First-principles data

crystal	symmetry	case	method	result	observed
ordered Na0.2Li0.8F	C2/m, No. 12	-	HSE06 hybrid DFT	calculated minimum direct energy gap 10.49 eV	-
Ga4AlPAs4	I-4m2	-	DFT (PBEsol)	calculated E_g (direct) 0.908 eV	-
silver chromium diselenide (AgCrSe2)	R-3m, No. 166	-	r2SCAN meta-GGA	volume per atom 19.9 Å^3/atom	AgCrSe2 (R3m): volume 20.74 Å³/atom (300 K, diffraction)
PdPtI4	P-1, No. 2	-	HSE06 hybrid DFT	calculated minimum direct energy gap 1.61 eV	-
SnMoO5	P2_1/m, No. 11	ultrathin sheet, 2-layer	vdW-DF-C09	cleaving energy 0.71 J/m^2	-
CaRhH2	P4/mmm	-	r2SCAN meta-GGA	electrical resistivity of a square nanowire 8 nm wide at 300 K (r2SCAN) 5.6 uOhm cm	-
CdPt	P-6m2, No. 187	-	DFT (PBE)	volume per atom 17.6 Å^3/atom	-
TiGeSb	P4/nmm, No. 129	-	DFT (PBEsol)	resistivity of a square wire of width 8 nm at 300 K 34.3 uOhm cm	-
magnesium ferrite (MgFe2O4)	Fd-3m, No. 227	-	r2SCAN+U	volume per atom 10.8 Å^3/atom	volume 10.43 Å³/atom (diffraction)
K3Cu3Sb2	R-3m	-	r2SCAN+rVV10 with independent particles and HSE06's gap	ε_∞ (IPA) 7.96; spread in the absorption edge across light polarizations 0.74 eV; theoretical maximum solar cell efficiency for a film 500 nm thick 25.9 %; linear absorption coefficient at a wavelength of 589 nm 6.34 per μm	-
manganese orthosilicate (Mn2SiO4)	I-42d, No. 122	-	r2SCAN+U	D_calc 3.88 g/cc; formation energy with respect to competing phases 13 meV/atom	Mn2SiO4 (tephroite, Pnma): density 4.11 g/cm³
DyTaOs2	Fm-3m, No. 225	-	PBEsol, fully quasi-harmonic	average linear CTE at 300 K from full quasi-harmonic PBEsol calculations 6.7 ×10⁻⁶ K⁻¹	-
vanadium dihydride (VH2)	P6_3/mmc, No. 194	-	r2SCAN meta-GGA	volume per atom 6.3 Å^3/atom	VH2 (Fm-3m): volume 6.49 Å³/atom (diffraction)
lithium iron(III) oxide (LiFeO2)	I-42d, No. 122	transition: Néel	r2SCAN+U fit to orders	Curie-Weiss temperature from energy mapping -1158 K; spin-wave bandwidth (total-energy mapping method) 115 meV; magnon velocity from energy mapping 38.6 km s⁻¹	-
NaCu4S4	P2/m, No. 10	-	r2SCAN meta-GGA	magnetic moment per atom 0.00 Bohr magnetons per atom	-
lithium iron nitride (Li3FeN2)	Ibam, No. 72	under +5.4% shear between [001] and [100]	rSCAN	magnetic moment per atom 0.39 Bohr magnetons per atom	-